{"compound": "Mo2W2Nb3", "space_group": "R-3m", "method": "r²SCAN", "average Bader volume per Nb atom [Å3]": 14.8, "average Bader volume per W atom [Å3]": 18.9, "average Bader volume per Mo atom [Å3]": 16.9}
{"compound": "Zn2NF", "space_group": "I-42d", "method": "r²SCAN shifted to the HSE06 gap", "long-wavelength refractive index": 2.03, "high-frequency dielectric constant": 4.13, "refractive index at a wavelength of 589 nm": 2.17, "long-wavelength birefringence": 0.011, "Δn at 589 nm": 0.058, "absorption threshold for vertical transitions at α = 1 μm⁻¹ [eV]": 2.45}
{"compound": "YSe2O6", "space_group": "P2_1/c", "method": "r²SCAN", "average Y Bader charge [e]": 2.35, "average Se Bader charge [e]": 2.24, "average O Bader charge [e]": -1.14}
{"compound": "rock-salt rubidium hydride", "space_group": "Fm-3m", "method": "B3LYP", "calculated band gap [eV]": 4.4, "experimental value": "band gap 4.91 eV (powder, optical transmission)"}
{"compound": "CdY2ScN", "space_group": "P4/mmm", "method": "PET-OMAD-S (machine-learned potential)", "stiffness matrix element C44 [GPa]": 70.16, "ν_VRH": 0.218, "longitudinal sound velocity vl (polycrystalline) [km/s]": 5.527, "polycrystalline transverse sound velocity [km/s]": 3.319, "θD^el [K]": 402.0}
{"compound": "TiHf2Nb3C3", "space_group": "R3", "method": "MACE-MPA-0 (machine-learned potential)", "remark": "doubtful: the cell is unstable against strain in DFT", "G_Hill [GPa]": 65.78, "VRH Young's modulus [GPa]": 171.8, "stiffness matrix element C11 [GPa]": 303.6, "stiffness matrix element C12 [GPa]": 99.00, "stiffness matrix element C13 [GPa]": 65.31, "stiffness matrix element C33 [GPa]": 269.4}
{"compound": "Mn2La2O3Te2", "space_group": "I4/mmm", "system": "on the lattice of La2Mn2O3Se2", "method": "HSE06", "calculated band gap [eV]": 1.9}
{"compound": "β-silicon nitride", "system": "Si on the N site complexed with a Ge atom occupying a Si lattice site (Si(N)–Ge(Si))", "method": "HSE06", "remark": "some electrons of Ge_Si–Si_N(-3) may be the host's own; Ge_Si–Si_N can rearrange into a lower defect", "net magnetic moment of the defect with charge -3 [μ_B]": 0}
{"compound": "chalcopyrite silver aluminum sulfide", "method": "r²SCAN", "remark": "signs depend on the cell's orientation", "EO coefficient r41 [pm/V]": -1.65, "EO coefficient r63 [pm/V]": -1.63}
{"compound": "monoclinic zirconia", "system": "Sr atom occupying a Zr lattice site complexed with a Ca atom occupying a Zr lattice site (Sr(Zr)–Ca(Zr))", "method": "HSE06", "remark": "the host may rearrange around Ca_Zr–Sr_Zr(+1); a lower state of Ca_Zr–Sr_Zr(+1) may be missing; the host may rearrange around Ca_Zr(0); the host may rearrange around Sr_Zr(0)", "pairing energy (energy released on pairing) for (Ca(Zr)-Sr(Zr))⁺ from Ca(Zr)⁰ + Sr(Zr)⁰ + h⁺ [eV]": 1.95}
{"compound": "SrCaSn", "space_group": "P21/m", "method": "HSE06", "calculated minimum direct band gap [eV]": 0.70, "calculated electronic band gap Eg with SOC included [eV]": 0.62, "calculated direct gap Eg,dir with spin-orbit coupling included [eV]": 0.62}
{"compound": "AlCoLiF6", "space_group": "P4_2nm", "method": "r²SCAN+U", "per-atom electron population of the occupied Co(3d) states": 7.1, "centre of gravity of the occupied Co 3d states with respect to the top of the valence band [eV]": -1.99, "per-atom electron population of the occupied Al(3p) states": 0.5, "centre of gravity of the occupied Al 3p states with respect to the top of the valence band [eV]": -5.31, "per-atom electron population of the occupied F(2p) states": 5.7, "centre of gravity of the occupied F 2p states with respect to the top of the valence band [eV]": -3.99}